Calculated properties

1. PuNiGa (P-62m): DFT-r2SCAN maximum spin moment within an atomic sphere 4.67 μ_B
2. Cr2RhIr (Cmmm, #65): DFT-r2SCAN maximum spin moment within an atomic sphere 2.79 μ_B, ΔE (lowest non-altermagnetic order minus lowest altermagnetic order) -80 meV per magnetic atom
3. AcMn2PaO8 (I-4): r²SCAN+U maximum spin moment within an atomic sphere 3.25 μ_B
4. orthorhombic CrI2: r²SCAN+U+rVV10 maximum spin moment within an atomic sphere 3.73 μ_B, ΔE (lowest non-altermagnetic order minus lowest altermagnetic order) -7.9 meV per magnetic atom; vs experiment: ordered moment = 2.95 μB (for Cr, 8 K, time-of-flight neutron powder diffraction)